With a hybrid's calculation of manganese's light (HSE06 ΔSCF on r²SCAN+U's structure, scaled to measurement), we obtain for trigonal SnCaTeO6 (P312, no. 149) (ion: Mn2+) an energy of Mn²⁺'s emission of 2.49 eV. Calculations on Sr2MgTeO6 (C2/m) with a hybrid's calculation of manganese's light (HSE06 ΔSCF on r²SCAN+U's structure, scaled to measurement) yield an energy of Mn²⁺'s emission of 2.027 eV. Calculations on orthorhombic (NH4)2Mg3(SO4)3(OH)2·2H2O (Cmc2_1, no. 36) with a hybrid's calculation of manganese's light (HSE06 ΔSCF on r²SCAN+U's structure, scaled to measurement) yield an energy of Mn²⁺'s emission of 2.017 eV. Calculations on Ca2HfO4 (Pbam) with a hybrid's calculation of manganese's light (HSE06 ΔSCF on r²SCAN+U's structure, scaled to measurement) yield an energy of Mn²⁺'s emission of 1.589 eV. With a hybrid's calculation of manganese's light (HSE06 ΔSCF on r²SCAN+U's structure, scaled to measurement), we obtain for monoclinic Al2Ca3N4 (C2/c, no. 15) an energy of Mn²⁺'s emission of 1.546 eV. With a hybrid's calculation of manganese's light (HSE06 ΔSCF on r²SCAN+U's structure, scaled to measurement), we obtain for tetragonal ordered Mg0.2Zn0.8S (I-4, no. 82) (ion: Mn2+, site: Zn) an energy of Mn²⁺'s emission of 2.135 eV. Calculations on trigonal ZrCdTeO6 (P312, no. 149) with a hybrid's calculation of manganese's light (HSE06 ΔSCF on r²SCAN+U's structure, scaled to measurement) yield an energy of Mn²⁺'s emission of 2.373 eV. Calculations on Ba2SrWO6 (C2/m) with a hybrid's calculation of manganese's light (HSE06 ΔSCF on r²SCAN+U's structure, scaled to measurement) yield an energy of Mn²⁺'s emission of 2.057 eV. With a hybrid's calculation of manganese's light (HSE06 ΔSCF on r²SCAN+U's structure, scaled to measurement), we obtain for α-zinc sulfate an energy of Mn²⁺'s emission of 1.795 eV. With a hybrid's calculation of manganese's light (HSE06 ΔSCF on r²SCAN+U's structure, scaled to measurement), we obtain for K2NiF4-type MgK2F4 an energy of Mn²⁺'s emission of 1.996 eV. Calculations on tetragonal calcium tetrafluoroborate (I4_1/acd, no. 142) with a hybrid's calculation of manganese's light (HSE06 ΔSCF on r²SCAN+U's structure, scaled to measurement) yield an energy of Mn²⁺'s emission of 2.54 eV. With a hybrid's calculation of manganese's light (HSE06 ΔSCF on r²SCAN+U's structure, scaled to measurement), we obtain for trigonal zinc hydroxide (P-3m1, no. 164) an energy of Mn²⁺'s emission of 1.57 eV. Calculations on monoclinic Ca2Sb2S5 (P2_1/c, no. 14) with a hybrid's calculation of manganese's light (HSE06 ΔSCF on r²SCAN+U's structure, scaled to measurement) yield an energy of Mn²⁺'s emission of 1.836 eV.